Simulation summary

With DFT-HSE06, we obtain for K5Na3S4 (space group No. 215) a calculated band gap Eg of 3.3 eV.
With DFT-PBE, we obtain for Cu4Na2S3 (space group No. 12) a mean atomic volume of 17 Å^3/atom. As measured, Cu4Na2S3 (C2/m) has a volume of 16.50 Å³/atom (diffraction).
Calculations on the Ca–O complex in Al30Ga6N36 with VASP (PBE+U) yield a trap energy measured from the top of the valence band of 0.6395 eV, a log₁₀ Cp of -7.86 cm³/s and a rate coefficient for radiative electron capture of 1.19 10⁻¹³ cm³/s.
With DFT-HSE06, we obtain for cubic F2Sr (space group No. 225) a calculated band gap Eg of 9.1 eV.
With DFT-HSE06, we obtain for GaLiO4Tl4 (space group No. 82) a calculated band gap Eg of 2.2 eV.
Calculations on RuCu (space group P-6m2) with DFT-PBEsol yield an ab-plane ρ × λ of 4.149 10⁻¹⁶ Ω m² and a c-axis resistivity–mean free path product of 5.865 10⁻¹⁶ Ω m².
Calculations on a (01-12)-oriented surface of tistarite (O3Ti2) with learned potential, on a structure that it relaxed and DFT didn't yield an E_ads of OH (MLIP energy and geometry, no DFT relaxation) of -1.18 eV.
Calculations on NaTaO2 (space group R3m) (temperature: 300) with DFT-r2SCAN yield a r2SCAN Boltzmann-transport lattice thermal conductivity κl along the best-conducting direction at 300 K of 55.75 W/m·K, a smallest principal value of the lattice thermal conductivity tensor at 300 K from the Boltzmann transport equation with r²SCAN of 8.44 W/m·K, a max/min LTC anisotropy at 300 K (DFT-r2SCAN + BTE) of 6.61, an isotope-pure κph at T = 300 K, averaged over directions (BTE, r2SCAN) of 40.00 W/m·K, a mean relative phonon linewidth at 300 K (BTE, r2SCAN) of 0.9 % and a Wigner coherence term as a fraction of the total lattice thermal conductivity at 300 K (r2SCAN, Boltzmann transport) of 0.0 %.
Calculations on NbSiC2 (space group P63mc) with PBE+SOC yield an average DOS within approximately ±0.4 eV of the Fermi level of 0.410 states/eV per atom.
With DFT-HSE06, we obtain for AsCaLi3Te (space group No. 26) a calculated band gap Eg of 2.3 eV.
Calculations on FLi (at 15 GPa) with DFT-PBEsol yield a B0 of 134 GPa. Experimentally, FLi (Fm-3m) at ambient pressure has a bulk modulus of 66.5 GPa (powder, equation-of-state fit, energy-dispersive X-ray diffraction).
With PBEsol+DMFT at 600 K with a fixed double counting, we obtain for orthorhombic CoTe2 (space group No. 58) a magnetic-ion character at the poorer band edge in DMFT, set to 0 if gapless or if a wide band determines the gap of 0.0 % and an average long-lived magnetic moment of the Co atoms from DMFT of 0.5 Bohr magnetons.
Calculations on Nb2TaTi (space group No. 99) (on the lattice of TiTaMo2) with DFT-PBEsol yield an average DOS within approximately ±0.2 eV of the Fermi level of 1.510 states/eV per atom, a mean magnitude of the group velocity on the Fermi surface of 4.104 10⁵ m/s, an intraband plasma frequency ωp (isotropic average) of 7.537 eV, a free-carrier plasma energy in the ab plane of 7.880 eV, an intraband plasma frequency ωp (E ∥ c) of 6.797 eV and a direction-averaged resistivity scaling figure of merit (ρ0λ) of 4.462 10⁻¹⁶ Ω m².
With DFT (LDA), we obtain for C2MoNbZr (space group No. 160) a mean atomic volume of 13 Å^3/atom.
With DFT-r2SCAN, we obtain for HfN (space group No. 221) a mean atomic volume of 14 Å^3/atom. In the lab, HfN (Fm-3m) shows a volume of 11.53 Å³/atom (diffraction).
With r2SCAN+rVV10, we obtain for Cu2Fe2S3 (space group No. 63) a mean atomic volume of 19 Å^3/atom.
With DFT-HSE06, we obtain for trigonal F6GeK2 a calculated minimum direct band gap of 8.76 eV.
With DFT-PBE, we obtain for D024 HfPt3 (space group No. 194) a calculated density of 19.28 g/cm3, an energy relative to the most stable decomposition products of -140 meV/atom, a cohesion energy of 6.83 eV/atom and a density of states at the Fermi level of 0.09 per eV per atom.
With DFT-PBE, we obtain for Ba3Rh4Sn4 (space group No. 217) a ΔEf of -0.6 eV/atom.
Calculations on ArCl3Hf (space group No. 194) with r2SCAN+rVV10 yield a lowest plasma energy ħω_p over all polarisations of 0.20 eV, a solar absorptance of a flat surface of 71 %, a −ε′/ε″ (633 nm) of 0.00 and a R(633 nm) of 35 %.
With DFT-r2SCAN, we obtain for LiTcZr2 (space group No. 225) a mean atomic volume of 18 Å^3/atom.
Calculations on akimotoite (MgO3Si) (at 3 GPa) with DFT-PBE yield a calculated Eg^dir of 6.137 eV. When MgO3Si (enstatite, Pbca) at ambient pressure is measured, the band gap is 8.8 eV (300 K, normal-incidence specular reflectance).
Calculations on Pb2DyTaO6 (space group C2/c) with DFT-r2SCAN yield a calculated density of 9.79 g/cm3 and an energy relative to the most stable decomposition products of 49 meV/atom.
With DFT-r2SCAN, we obtain for As2K2PtS6 (space group No. 147) a calculated band gap Eg of 0.9 eV.
With DFT-PBE, we obtain for NOP (space group No. 155) a ΔEf of -1.1 eV/atom. As measured, NOP (alloy, I-42d) has a formation enthalpy of -371.7 kJ/mol, or -1.284 eV/atom (298 K, high-temperature solution calorimetry in sodium molybdate melt).
Calculations on LaPb3 (space group No. 221) with DFT-PBEsol yield a B0 of 55 GPa.
With r2SCAN+U, we obtain for CoCsKO3 (space group No. 40) a largest atom-resolved magnetic moment of 2.84 Bohr magnetons, a magnetization of 0.00 T and a FM stabilisation energy against the most favourable competing order of -263.5 meV per magnetic atom.
Calculations on ClK (at 4 GPa) with PBE+D3(BJ) yield a calculated Eg^dir of 5.587 eV. In experiments on ClK (rock salt, Fm-3m) at ambient pressure, the band gap is 8.7 eV (mostly low-temperature values).
With PBE+D3(BJ), we obtain for a sheet of MoS6W2 (space group No. 8) (2 layers) a cleavage energy of 0.6 J/m².
With DFT-r2SCAN, we obtain for RbLiI2 (space group P4/mmm) (remark: doubtful: it includes the strain energy of another functional's geometry) a RbI–LiI mixing energy (Fm-3m endmembers as reference) of 150.5 meV/atom.
With DFT-PBEsol, we obtain for GaLiO2 (space group No. 141) a calculated density of 5.184 g/cm3, a mean nearest-neighbour (NN) spacing of 1.970 Å, a length of lattice vector a of 4.044 Å, a c lattice constant of 8.515 Å and an avg. NN distance at the Ga site (6 neighbors) of 2.003 Å. Experimentally, GaLiO2 (orthorhombic, Pna21) has a density of 4.175 g/cm³.
Calculations on Ga2Te5 (space group No. 87) with r2SCAN+rVV10 yield a calculated density of 5.85 g/cm3, an energy relative to the most stable decomposition products of -16 meV/atom and a cohesion energy of 2.92 eV/atom. Experimentally, it has a density of 5.85 g/cm³ (tetragonal, single crystal, directly measured density).